According to DFT-HSE06, InGa5N6 (space group Pmn21) has a volume per atom of 12 Å³ per atom. At the DFT-r2SCAN level, V2Ni5Pd5 (space group Pmmm) shows a volume per atom of 13 Å³ per atom. At the DFT-PBEsol level, Bi2Ge2O7 (space group Fd-3m) shows a volume per atom of 12 Å³ per atom. Experiment gives CeMoO4Cl (Pc) a volume of 15.71 Å³/atom (297 K, diffraction). At the PBE+D3 level, CeMoO4Cl (space group Pc) shows a volume per atom of 15 Å³ per atom. According to DFT-r2SCAN, Ti2GeWN6 (space group P21/c) has a volume per atom of 11 Å³ per atom. At the DFT-r2SCAN level, Ir3Ge2 (space group Pnma) shows a volume per atom of 16 Å³ per atom. In the lab, C4H8Cl4O2Re (C2/c) shows a volume of 13.38 Å³/atom (193 K, diffraction). According to r2SCAN+rVV10, C4H8Cl4O2Re (space group C2/c) has a volume per atom of 13 Å³ per atom. At the r2SCAN+U level, CaLaFeSnO6 (space group Pc) shows a volume per atom of 12 Å³ per atom.